Computed values

SrCa3O4 (Pm-3m); RPA@r2SCAN; E$_{mix}$ (ref. SrO and CaO, both Fm$\bar{3}$m) 37.16 meV per atom
Bi6SeO12 (R-3); DFT (r2SCAN); electronic part of the relative permittivity (ε$_{el}$) 5.92; ionic dielectric constant ε$_{ion}$ 26.2; refractive index n 2.43; Δn 0.199; reflectance R (hν < E$_g$) 0.174; electronic polarizability α$_e$ 42.6 Å³ per formula unit
ordered Mg$_{0.2}$Cd$_{0.8}$S (R3m); PET-MAD-S 1.6 (machine-learned potential); lowest zone-centre optic mode frequency (negative when imaginary) 28.84 1/cm
rhodium fluoride RhF$_3$ (Pnma); r2SCAN shifted to the HSE06 gap; n$_∞$ 2.06; electronic part of the relative permittivity (ε$_{el}$) 4.23; 589 nm refractive index 2.18; Δn (long-wavelength limit) 0.036; 589 nm birefringence 0.045; Abbe no. 9.6
rubidium lithium lutetium fluoride Rb$_2$LiLuF$_6$ (Fm$\bar{3}$m); hybrid DFT (HSE06); ΔE$_f$ -3.46 eV/atom
Y-Ni-Cu compound Y$_4$NiCu$_3$ (Pmm2); DFT (r2SCAN); bare conduction-electron plasma energy E$_p$ 3.64 eV; smallest eigenvalue of the unscreened plasma frequency tensor 2.72 eV; lowest bulk plasmon energy 12.44 eV; quasi-static Q$_{LSPR}$ (−ε$_1$/ε$_2$) at 633 nm 0.45; fraction of incident sunlight absorbed by an opaque specimen 38 %; visible light transmittance of a 10 nm film 33 %
rock-salt ScS, uniaxial [110] strain of +3.6%; PET-OMat-S (machine-learned potential); atomic volume 18.0 Å3/atom [measured: unstrained ScS (Fm-3m): volume = 17.23 Å³/atom (diffraction)]
lanthanum scandium oxide LaScO$_3$ (P6$_3$/mmc); DFT (r2SCAN); m$_e$* in the ab plane 0.70 m₀; effective mass of electrons along the crystallographic c axis 31 m₀
Cu$_2$In$_2$Te$_3$S (C2), at a temperature of 300 K; r2SCAN+rVV10; lattice thermal conductivity κ$_L$ 5.6 W m-1 K-1; isotopically pure lattice thermal conductivity 5.7 W m-1 K-1; phonon thermal conductivity for a grain size of 100 nm 2.8 W m-1 K-1; lattice component of thermal diffusivity 3.9 mm²/s; isochoric heat capacity Cv 1.45 MJ/(m³ K); heat-capacity-weighted anharmonic phonon linewidth as a percentage of frequency 1.7
barium aluminum selenide BaAl$_4$Se$_7$ (Pc); r2SCAN+rVV10; rate of change of the band gap with pressure -56.6 meV/GPa; theoretical bandgap volume deformation potential α$_V$ 1.98 eV; theoretical a$_V$ (lowest direct gap) 1.98 eV; bulk modulus under hydrostatic loading 35.0 GPa
Ca-Au compound CaAu$_5$ (F$\bar{4}$3m); DFT (r2SCAN); Δ$_{SC}$ 0.069 meV; λ$_L$ 54 nm; coherence length 1600 nm; phonon-enhanced Sommerfeld coefficient 5.3 mJ/(K² mol of formula units); DOS at E$_F$ summed over both spin channels 0.25 per eV per atom; plasma energy ħω_p 4.5 eV
Ta-Ni-Pt-Zn compound TaNiPtZn (F$\bar{4}$3m); DFT (r2SCAN); number of electrons in occupied 5d states per Ta atom 4.2; DOS-weighted average of E − E$_F$ over occupied Ta 5d states -3.43 eV; number of electrons in occupied 3d states per Ni atom 8.9; DOS-weighted average of E − E$_F$ over occupied Ni 3d states -1.99 eV; number of electrons in occupied 5d states per Pt atom 8.9; DOS-weighted average of E − E$_F$ over occupied Pt 5d states -4.62 eV
ZnWO4 (P2/c); r2SCAN+U, scaled to measurement; Mn²⁺ emission energy (r2SCAN+U) 1.68 eV
LiCa$_2$SiN$_3$ (P2$_1$/c); DFT (r2SCAN); electron effective mass m$_e$* at 12° to [10$\bar{1}$] 1.2 m₀; conduction-band effective mass along b 1.7 m₀; electron effective mass m$_e$* at 13° to [101] 5.9 m₀
Ti$_3$NbCN$_3$ (P4/mmm), using the Ti$_3$HfCN$_3$ cell parameters; WC; theoretical bandgap 0.00 eV
LaNi2In (Pmma); DFT (r2SCAN); F$_{vib}$(50 K) 23 meV per atom; F$_{vib}$(100 K) 17 meV per atom; F$_{vib}$(200 K) -7 meV per atom; F$_{vib}$(298 K) -43 meV per atom; F$_{vib}$(600 K) -196 meV per atom; F$_{vib}$(1000 K) -460 meV per atom
Ba8Au2In3 (Cmmm); DFT (r2SCAN); DOS(E$_F$) 0.95 per eV per atom
HfZrO4 (Cmmm); DFT (r2SCAN); rms vibrational amplitude of hafnium along a single axis at T = 298 K 0.060 angstrom; rms vibrational amplitude of zirconium along a single axis at T = 298 K 0.062 angstrom; rms vibrational amplitude of oxygen along a single axis at T = 298 K 0.075 angstrom
Fe4Al2C (I41/amd); DFT (r2SCAN); imaginary dielectric function ε$_2$ (interband only) at 3 eV 14; imaginary dielectric function ε$_2$ (interband only) at 5 eV 10
FrV(PO4)2 (C2/m); r2SCAN+U; EFG tensor eigenvalue V$_{zz}$ for Fr 7.09 ×10²¹ V/m²; η of the EFG at Fr 0.75; EFG tensor eigenvalue V$_{zz}$ for V 2.32 ×10²¹ V/m²; η of the EFG at V 0.87; magnitude of e²qQ/h at the V site 2.92 MHz; frequency of the uppermost V NQR line 0.575 MHz
Pd-Ni compound PdNi$_2$ (P$\bar{3}$m1); EAM (force field); atomic volume 12.5 Å3/atom
niobium manganese phosphide Nb$_3$MnP$_4$ (P$\bar{6}$m2); r2SCAN+rVV10; total magnetic moment per atom 0.00 μB per atom
InSe(0001) (P$\bar{6}$m2)/orthorhombic Au$_2$O$_3$(010) interface; r2SCAN+rVV10 with HSE06 band edges; valence band offset (InSe relative to Au$_2$O$_3$) 0.34 eV; conduction band offset (InSe relative to Au$_2$O$_3$) -1.06 eV
Sr-Ga-Sn compound SrGaSn (P6$_3$/mmc); DFT (r2SCAN); absorption cross section per unit volume of a small sphere in water from 400 to 700 nm 14 μm²/μm³; absorption cross section per unit volume of a small sphere in water from 700 to 1350 nm 2.4 μm²/μm³